DFT results

1. Mg4NiSiH4 in Amm2: r2SCAN magnetization M 0.00 μB per atom
2. TiNbMoRh in F-43m: PBEsol Debye temperature Θ_D from the average sound velocity 433.8 K
3. ordered Cd0.5Hg0.5S in P3m1, no. 156: PET-OMAD-S (machine-learned potential) (remark: without LO-TO splitting) highest optical phonon frequency at Γ 290 cm^-1
4. Ba3In2O6 in I4/mmm, no. 139: r2SCAN E_f -2.41 eV per atom
5. CaLaGaO4 in Cmc21, no. 36: r2SCAN calculated energy band gap 4.34 eV
6. Na2Ti5C3O4 in R-3m, no. 166: r2SCAN r2SCAN resistivity of a square wire of width 8 nm at 300 K 24.9 μΩ-cm
7. W4CoB in I422, (101) surface: r2SCAN surface formation energy 3.38 J m-2
8. ZrICl in P-3m1, temperature: 300: Boltzmann equation in PET-MAD, on a structure that the potential relaxed and DFT didn't direction-averaged lattice thermal conductivity at 300 K from the phonon BTE with a machine-learning interatomic potential 10.22 W m-1 K-1, largest eigenvalue of the κ_l tensor at 300 K (MLIP + BTE) 15.07 W m-1 K-1, κ_L along the lowest-κ direction at 300 K (MLIP, BTE) 0.50 W m-1 K-1, max/min LTC anisotropy at 300 K (MLIP-BTE) 30.22, directionally averaged lattice thermal conductivity κ_L of the isotopically pure crystal at 300 K from the phonon BTE with an ML potential 10.35 W m-1 K-1, average phonon linewidth as a percentage of frequency at 300 K from a BTE calculation with a machine learning potential (MLP) 0.7 %
9. KYCdTe3 in R3m, no. 160: r²SCAN+rVV10 magnetization M 0.00 μB per atom
10. BaAgP3O9 in P-6c2: HSE06 calculated smallest direct band-gap energy E_g,dir 4.92 eV
11. sample of Si with an initial As concentration of 3×10²⁰ cm⁻³ in the top 35 nm and a background B concentration of 1×10¹⁸ cm⁻³, held at 1250 °C for 0.05 seconds: our DFT code (PBEsol) dopant drive-in distance 6.21 nm, sheet resistance R_s 168 Ω/sq, doping profile steepness at the junction 0.878 nm/decade, surface concentration of electrically active dopant 21.2 10¹⁹ cm⁻³
12. ordered Ga0.5Al0.5Sb in P-4m2, no. 115: PBEsol second-order elastic constant C33 81.18 GPa, second-order elastic constant C44 38.19 GPa, Poisson's ratio (Voigt–Reuss–Hill average) 0.260, calculated Vickers hardness (empirical relation) 4.559 GPa, longitudinal acoustic velocity (polycrystalline average) 4.365 km s⁻¹, v_t (polycrystal) 2.485 km s⁻¹; vs lab value: Ga0.5Al0.5Sb (alloy, F-43m): Knoop hardness 335 kgf/mm², or 3.29 GPa (polycrystal)
13. o-hafnium(IV) oxide in Pca21, no. 29, (001) plane strained biaxially by +2%, remaining dimensions unchanged: PBEsol conduction-band effective mass 1.87 m0
14. NaCa2YO4 in I4/mmm, no. 139: r2SCAN formation energy with respect to competing phases 9 meV atom⁻¹
15. AlIrAgCu in P3m1, no. 156: PBEsol softest optical mode frequency at q = 0 (negative if unstable) 63.41 cm^-1, ab-plane electron-phonon resistivity at 300 K 11.10 μΩ-cm, ρ_c (phonon-limited, 300 K) 10.89 μΩ-cm, total EPC strength λ 0.333, electronic mean free path at T = 300 K 9.567 nm
16. Cs2LiScBr6 in Fm-3m, no. 225: HSE06 calculated energy band gap 4.39 eV
17. MnTi3O6 in P1: r²SCAN+U (remark: the magnetic order is undecided) maximum atomic magnetic moment μ_max 4.12 Bohr magnetons, μ_0M_s 0.32 T, magnetic energy difference ΔE = E_other − E_FM (lowest-energy other order) -29 meV per magnetic atom
18. BiSbTe3 in R3m, no. 160, isolated sheet, layer count 2: PET-OMat-S+D3(BJ) (machine-learned potential) cleavage energy 0.40 J m-2
19. Ti3Fe2Co2Sn in R-3m, no. 166: PBEsol maximum atomic magnetic moment μ_max 0.80 Bohr magnetons, μ_0M_s 0.21 T, absolute value of the spin polarization at E_F 24 %
20. Ti2InC MAX phase: PBEsol ab-plane electron-phonon resistivity at 300 K 8.606 μΩ-cm, ρ_c (phonon-limited, 300 K) 40.08 μΩ-cm, total EPC strength λ 0.128, electronic mean free path at T = 300 K 18.66 nm; vs lab value: resistivity 20 μΩ cm (polycrystal, 295 K), resistivity 20 μΩ cm (300 K)
21. NiB in Cmcm, -2.4% biaxial strain in the (100) plane, other dimensions held: PBEsol ρ(300 K) 8.2 μΩ-cm; vs lab value: unstrained NiB (Cmcm): resistivity 50 μΩ cm (298 K)
22. HgZnS2 in P3m1: PBEsol conduction-band effective mass 0.06 m0
23. Se2S in P3m1, no. 156: rev-vdW-DF2 D_calc 4.75 g/cm³, formation energy with respect to competing phases 169 meV atom⁻¹
24. Be-doped (10^17.9 cm⁻³) GaAs alloyed with 40% GaP and grown at 1000 °C with an anion share of 0.7: VASP (PBEsol with hybrid band edges) base-10 logarithm of the hole concentration per cm³ 17.82, acceptor ionization energy 0.0278 eV, solute supersaturation Δμ -1.07 eV